{"formula": "Cr2N (hexagonal, P-31m, 9 atoms per cell, 298 K)", "source": "measured", "unit cell volume [Å³]": 89.56}
{"formula": "Nb (bcc, Im-3m, 2 atoms per cell, 298 K)", "source": "measured", "unit cell volume [Å³]": 36.15}
{"formula": "Ca5As3O12F (P-1, 42 atoms per cell, diffraction)", "source": "measured", "unit cell volume [Å³]": 565.2}
{"formula": "CoFe (CsCl type, Pm-3m, Z = 1)", "source": "measured", "unit cell volume [Å³]": 23.32}
{"formula": "Ho2SiSO4 (Pbcm, Z = 4, diffraction)", "source": "measured", "unit cell volume [Å³]": 445.5}
{"formula": "FeAsS (P21/c, Z = 4, diffraction)", "source": "measured", "unit cell volume [Å³]": 175.5}
{"formula": "LuH2SeNO7 (Pbcn, Z = 8, 293 K, diffraction)", "source": "measured", "unit cell volume [Å³]": 1301}
{"formula": "CsPbCO3F (P-6m2, Z = 1, 293 K, diffraction)", "source": "measured", "unit cell volume [Å³]": 128.4}
{"formula": "Ta2Tl4Se11 (P-1, 34 atoms per cell, diffraction)", "source": "measured", "unit cell volume [Å³]": 954.7}
{"formula": "Na2LiAlH6 (cubic elpasolite, Fm-3m, 40 atoms per cell, powder, synchrotron XRD)", "source": "measured", "unit cell volume [Å³]": 406.3}
{"formula": "KFe2As2 (I4/mmm, 10 atoms per cell, 1.7 K, neutron powder diffraction)", "source": "measured", "unit cell volume [Å³]": 201.7}
{"formula": "PuPd3 (cubic AuCu3 type, Pm-3m, 4 atoms per cell)", "source": "measured", "unit cell volume [Å³]": 69.17}